Simulation summary

r²SCAN run on Ti4Mn3Rh [P4/mmm], -1.5% uniaxial strain along [110] finished: unit-cell edge length a = 2.976 Å, c-axis lattice parameter = 12.06 Å, calculated density = 7.136 g/cm³, average distance from each atom to its closest neighbor = 2.540 Å, shortest Mn–X distance (X in the first shell) = 2.503 Å, maximum first-shell bond length around manganese = 2.611 Å
r2SCAN+D3(BJ) run on Mo3VSe8 [Pmm2], S dopant on a Se site (site 2 of 4), 3.12% S finished: unit-cell edge length a = 3.300 Å, unit-cell edge length b = 12.80 Å, c-axis lattice parameter = 5.728 Å, average distance from the dopant site to its 3 nearest neighbors = 2.376 Å, relative change in volume per atom = -0.410 %
r²SCAN run on Cs4PtO4 [C2/m], +1.5% biaxial strain in the (001) plane finished: unit-cell edge length a = 10.44 Å, unit-cell edge length b = 6.814 Å, c-axis lattice parameter = 6.635 Å, calculated density = 5.854 g/cm³, average distance from each atom to its closest neighbor = 2.402 Å, shortest O–X distance (X in the first shell) = 1.950 Å
PBEsol run on TbAl3B4O12 [R32] finished: unit-cell edge length a = 9.316 Å, c-axis lattice parameter = 7.221 Å; vs observed: a = 9.297, c = 7.254 Å (huntite)
PBEsol run on EuAuAs [P63/mmc] finished: unit-cell edge length a = 4.416 Å, c-axis lattice parameter = 7.972 Å, calculated density = 10.46 g/cm³, average distance from each atom to its closest neighbor = 2.778 Å, Au–neighbour distance averaged over the 3 closest atoms = 2.549 Å; vs observed: a = 4.445, c = 8.285 Å
r²SCAN run on HfTaS2Te2, two-dimensional (2D) nanosheet finished: unit-cell edge length a = 3.646 Å, unit-cell edge length b = 6.344 Å, average distance from each atom to its closest neighbor = 2.600 Å, geometric thickness (center to center of the outermost atoms) = 3.780 Å, Te–neighbour distance averaged over the 3 closest atoms = 2.833 Å
r²SCAN run on InGeS3, two-dimensional (2D) nanosheet finished: unit-cell edge length a = 6.323 Å, geometric thickness (center to center of the outermost atoms) = 3.374 Å
r²SCAN run on MnCoPtNi [Pmmm], Al dopant on a Pt site, 1 in 8 finished: unit-cell edge length a = 3.718 Å, unit-cell edge length b = 3.647 Å, c-axis lattice parameter = 3.749 Å, average distance from the dopant site to its 12 nearest neighbors = 2.601 Å, relative change in volume per atom = -1.383 %
r²SCAN run on MgZr3O [Cmcm] finished: unit-cell edge length a = 3.322 Å, unit-cell edge length b = 11.81 Å, c-axis lattice parameter = 9.441 Å, calculated density = 5.633 g/cm³, average distance from each atom to its closest neighbor = 2.409 Å
HSE06+D3 run on CdSn3Zn2O6 [Pm] finished: unit-cell edge length a = 6.584 Å, unit-cell edge length b = 3.360 Å, c-axis lattice parameter = 9.511 Å
r²SCAN run on CsCl-type RhIn, +1.5% uniaxial strain along [111] finished: unit-cell edge length a = 3.216 Å, calculated density = 10.87 g/cm³, average distance from each atom to its closest neighbor = 2.773 Å, shortest Rh–X distance (X in the first shell) = 2.773 Å, maximum first-shell bond length around rhodium = 2.821 Å, average strain perpendicular to the loading direction = -0.439 %; vs observed: unstrained RhIn (CsCl type (B2), Pm-3m): a = 3.2 Å
HSE06 run on CdHgZn2Te4 [Pm] finished: unit-cell edge length a = 7.395 Å, unit-cell edge length b = 4.479 Å, c-axis lattice parameter = 7.753 Å, calculated density = 6.171 g/cm³, average distance from each atom to its closest neighbor = 2.711 Å, angle between the a and c axes of the conventional cell = 90.00 degrees
r²SCAN run on GaAl2N3 [Immm], +0.75% biaxial strain in the (010) plane finished: unit-cell edge length a = 2.922 Å, unit-cell edge length b = 4.076 Å, c-axis lattice parameter = 8.771 Å, calculated density = 5.269 g/cm³, average distance from each atom to its closest neighbor = 2.030 Å, shortest Ga–X distance (X in the first shell) = 2.038 Å
r²SCAN run on full-Heusler VRu2Si (remark: not the ground state) finished: unit-cell edge length a = 5.906 Å, calculated density = 9.067 g/cm³, average distance from each atom to its closest neighbor = 2.557 Å, Si–neighbour distance averaged over the 8 closest atoms = 2.557 Å
AM05 run on SrMn2As2 [P-3m1] finished: unit-cell edge length a = 4.123 Å, c-axis lattice parameter = 7.194 Å; vs observed: a = 4.29, c = 7.24 Å (trigonal, corrugated honeycomb Mn layers, single crystal, 5 K, single-crystal neutron diffraction)
r²SCAN run on Sc4AlN5 [I4/m] finished: unit-cell edge length a = 6.988 Å, c-axis lattice parameter = 4.461 Å, calculated density = 4.220 g/cm³, average distance from each atom to its closest neighbor = 2.162 Å
r2SCAN-L run on zinc-blende GaN [F-43m] finished: unit-cell edge length a = 4.521 Å; vs observed: a = 4.52 Å (β)
r²SCAN run on Ba3SrAu4 [Im-3m] finished: unit-cell edge length a = 7.889 Å
r²SCAN run on Ti2MoRuN2 [Imm2] finished: unit-cell edge length a = 4.170 Å, unit-cell edge length b = 4.208 Å, c-axis lattice parameter = 8.085 Å, calculated density = 7.509 g/cm³, average distance from each atom to its closest neighbor = 2.035 Å, Ti–neighbour distance averaged over the 3 closest atoms = 2.071 Å
PBE+D3 run on Na5Al3F14 [P4/mnc] finished: unit-cell edge length a = 7.042 Å, c-axis lattice parameter = 10.451 Å; vs observed: a = 7.01, c = 10.41 Å (chiolite)
HSE06 run on InAl4P5 [R3m], at 1.5 GPa finished: unit-cell edge length a = 3.907 Å, c-axis lattice parameter = 47.95 Å, calculated density = 2.968 g/cm³, average distance from each atom to its closest neighbor = 2.368 Å, shortest P–X distance (X in the first shell) = 2.341 Å, maximum first-shell bond length around phosphorus = 2.532 Å
r²SCAN run on Co2Pd2Ni3 [R3m] finished: unit-cell edge length a = 2.583 Å, c-axis lattice parameter = 43.88 Å
r²SCAN run on RuPt2Al4 [R-3m], Co dopant on a Pt site, 1 in 8 finished: unit-cell edge length a = 4.196 Å, c-axis lattice parameter = 20.48 Å, average distance from the dopant site to its 11 nearest neighbors = 2.600 Å, relative change in volume per atom = -1.371 %
r²SCAN run on SrZnO2 [Cmcm] finished: unit-cell edge length a = 3.346 Å, unit-cell edge length b = 11.39 Å, c-axis lattice parameter = 5.782 Å, calculated density = 5.576 g/cm³, average distance from each atom to its closest neighbor = 2.119 Å, Zn–neighbour distance averaged over the 4 closest atoms = 1.970 Å
r²SCAN run on Ti6IrBi [Pm-3], Co dopant on an Ir site, 1 in 4 finished: unit-cell edge length a = 5.125 Å, average distance from the dopant site to its 12 nearest neighbors = 2.814 Å, relative change in volume per atom = -0.540 %
revPBE run on PtHg2 [P4/mmm] finished: unit-cell edge length a = 4.881 Å, c-axis lattice parameter = 2.988 Å; vs observed: a = 4.68, c = 2.91 Å
r²SCAN run on InTaSe4 [P2/c], +2% uniaxial strain along [100] finished: unit-cell edge length a = 6.089 Å, unit-cell edge length b = 7.625 Å, c-axis lattice parameter = 6.519 Å, calculated density = 6.725 g/cm³, average distance from each atom to its closest neighbor = 2.568 Å, average strain perpendicular to the loading direction = -0.569 %
PBEsol run on Co5Pd [P4/mmm], +3% biaxial strain in the (110) plane finished: unit-cell edge length a = 2.532 Å, c-axis lattice parameter = 10.70 Å, calculated density = 9.731 g/cm³, average distance from each atom to its closest neighbor = 2.431 Å, shortest Pd–X distance (X in the first shell) = 2.532 Å, maximum first-shell bond length around palladium = 2.700 Å
r²SCAN run on 2H-AlN, -1% uniaxial strain along [0001] finished: unit-cell edge length a = 3.111 Å, c-axis lattice parameter = 4.926 Å, calculated density = 3.297 g/cm³, average distance from each atom to its closest neighbor = 1.885 Å, shortest N–X distance (X in the first shell) = 1.885 Å, maximum first-shell bond length around nitrogen = 1.891 Å; vs observed: unstrained AlN (P63mc): density 3.257 g/cm³; unstrained AlN (wurtzite, P63mc): a = 3.11, c = 4.98 Å (298 K, ultrafine powder, X-ray diffraction)
r²SCAN run on Y2InBiO7 [Ama2] finished: unit-cell edge length a = 7.622 Å, unit-cell edge length b = 10.53 Å, c-axis lattice parameter = 7.383 Å, calculated density = 6.876 g/cm³, average distance from each atom to its closest neighbor = 2.127 Å
r2SCAN+rVV10 run on diamond cubic Sn finished: unit-cell edge length a = 6.533 Å; vs observed: a = 6.489 Å (alpha)
r²SCAN run on SrCaSi [P-62m] finished: unit-cell edge length a = 8.067 Å, c-axis lattice parameter = 4.859 Å, calculated density = 2.834 g/cm³, average distance from each atom to its closest neighbor = 3.172 Å, Si–neighbour distance averaged over the 9 closest atoms = 3.285 Å